Calculated properties

At the DFT (r2SCAN) level, BeV3N in Cmcm, #63 shows a V/N of 10.4 Å³ per atom. According to r2SCAN+rVV10, ReO2I2 in I4/mmm, #139 has a V/N of 23.4 Å³ per atom. When InMgBr3 (Pnma) is measured, the volume is 28.69 Å³/atom (diffraction). According to optB86b-vdW, InMgBr3 in R-3, #148 has a V/N of 31.8 Å³ per atom. According to DFT (PBEsol), Rh2Ca2NaH9 in P-3m1, #164 has a V/N of 9.6 Å³ per atom. At the DFT (r2SCAN) level, NiAs-type ScTe in P63/mmc (+1.2% uniaxial strain along [0001]) shows a V/N of 25.7 Å³ per atom. Experiment gives CuAlO2 (R-3m) at ambient pressure a volume of 10.04 Å³/atom (diffraction). At the PET-OMAD-S (machine-learned potential) level, delafossite CuAlO2 in R-3m (at 6 GPa) shows a V/N of 9.6 Å³ per atom. At the DFT (r2SCAN) level, CsS2 in I4/mmm shows a V/N of 35.5 Å³ per atom. According to r2SCAN+rVV10, Cu3LiBrCl3 in R3m, #160 has a V/N of 19.9 Å³ per atom. In the lab, BN (F-43m) shows a volume of 5.91 Å³/atom (diffraction). At the GFN1-xTB (tight binding) level, BN in Fmm2 shows a V/N of 9.3 Å³ per atom. At the DFT (r2SCAN) level, PdHgF4 in I4/mcm, #140 shows a V/N of 13.8 Å³ per atom. In the lab, GaCs3F6 (Fm-3m) shows a volume of 21.08 Å³/atom (diffraction). At the DFT (r2SCAN) level, GaCs3F6 in I4/m, #87 shows a V/N of 20.7 Å³ per atom. At the r2SCAN+rVV10 level, Mo5Cs3S10Br3 in Pmn2_1, #31 shows a V/N of 27.4 Å³ per atom. According to DFT (r2SCAN), RhNaAs in P2_1/c, #14 has a V/N of 18.6 Å³ per atom. Experiment gives unstrained InP (F-43m) a volume of 25.41 Å³/atom (diffraction). At the SevenNet-l3i5+D3(BJ) (machine-learned potential) level, zinc-blende indium phosphide in F-43m, #216 (uniaxially strained by -2.4% along [111]) shows a V/N of 25.3 Å³ per atom. At the r2SCAN+U level, FeMgLa2O6 in C2/m, #12 shows a V/N of 12.0 Å³ per atom. At the r2SCAN+U level, CrAl3Fe4O12 in R3, #146 shows a V/N of 9.5 Å³ per atom. Experiment gives Pb2Sb2O7 (Ima2) a volume of 13.93 Å³/atom (diffraction). At the DFT (r2SCAN) level, Pb2Sb2O7 in Ima2 shows a V/N of 14.1 Å³ per atom. In the lab, Zn (P63/mmc) at ambient pressure shows a volume of 15.21 Å³/atom (diffraction). According to DFT (PBEsol), hexagonal close-packed zinc (at 4 GPa) has a V/N of 13.7 Å³ per atom. At the DFT (r2SCAN) level, Ca7H12Cl2 in P-6 shows a V/N of 13.1 Å³ per atom. According to DFT (r2SCAN), NbHgRbF6 in F-43m, #216 has a V/N of 24.2 Å³ per atom. When Ta (Im-3m) is measured, the volume is 18.01 Å³/atom (diffraction). According to DFT (r2SCAN), Ta in Im-3m has a V/N of 18.0 Å³ per atom. As measured, unstrained ScN (Fm-3m) has a volume of 10.94 Å³/atom (diffraction). At the PW91 level, cubic scandium nitride ((001) biaxial strain, ε = +2.25%) shows a V/N of 11.9 Å³ per atom. Measurements on Ag2Te (P21/c) find a volume of 22.56 Å³/atom (297 K, diffraction). At the r2SCAN+rVV10 level, β-silver telluride shows a V/N of 23.9 Å³ per atom. At the hybrid DFT (HSE06) level, NaH6B in Fdd2, #43 shows a V/N of 10.8 Å³ per atom. Measurements on unstrained HgSrO2 (P3221) find a volume of 20.14 Å³/atom (diffraction). According to DFT (PBEsol), HgSrO2 in R-3m, #166 ((0001) biaxial strain, ε = +1.5%) has a V/N of 20.3 Å³ per atom. At the r2SCAN+rVV10 level, VLi3S4 in P-43m, #215 shows a V/N of 25.3 Å³ per atom. At the r2SCAN+U level, RhPdMn2La4O12 in P-1, #2 shows a V/N of 12.5 Å³ per atom. At the DFT (PBE) level, Au6K7 in I4/mmm, #139 shows a V/N of 35.2 Å³ per atom. According to optB88-vdW, SnAuNa2 in F-43m, #216 has a V/N of 22.4 Å³ per atom. According to hybrid DFT (HSE06), TiLiKO3 in C2/c, #15 has a V/N of 12.6 Å³ per atom. According to DFT (r2SCAN), MnNiO3 in P6_322, #182 has a V/N of 9.8 Å³ per atom. According to DFT (PBE), SrBa2As2 in P-3m1, #164 has a V/N of 36.9 Å³ per atom.